Formula, Space group, Functional, Result, measured
Bi5Ba5Sb2, "C2/m, no. 12", r2SCAN+rVV10, energy above hull (E_hull) 92 meV per atom; cohesive energy per atom 3.38 eV atom⁻¹; density of states at the Fermi level 0.28 per eV per atom; bare Sommerfeld coefficient 7.9 mJ/(mol K²); crystallographic density Dx 6.92 g/cm3; formation enthalpy with spin-orbit coupling -0.929 eV atom⁻¹, -
cubic diamond (C), -, PET-OMAD-S (machine-learned potential), directionally averaged linear coefficient of thermal expansion (CTE) at 300 K 1.263 ppm/K; thermodynamic Grüneisen parameter γth at 300 K 0.834; CP(T = 300 K) 6.519 J/(mol K); entropy S at T = 298.15 K 2.455 J/(mol K), "linear thermal expansion coefficient 1 10⁻⁶/K (293 K, selected literature value), Grüneisen parameter 1.1 (diamond, 298 K, from expansion), heat capacity 6.13 J/(mol K) (diamond, 293 K, type IIa), standard entropy 2.377 J/(mol K) (diamond, 298 K)"
Y2IrSn, P4/mmm, r2SCAN, energy above hull (E_hull) 93 meV per atom; cohesive energy per atom 5.45 eV atom⁻¹; density of states at the Fermi level 0.62 per eV per atom; bare Sommerfeld coefficient 5.84 mJ/(mol K²); crystallographic density Dx 8.68 g/cm3; formation enthalpy with spin-orbit coupling -0.783 eV atom⁻¹, -
Ni8TiMg3Ge4, "Pm-3m, no. 221", "r2SCAN, quasi-harmonic to first order, at constant pressure, with the electrons' part, if any", r2SCAN isobaric heat capacity at 300 K 394 J/(mol K), -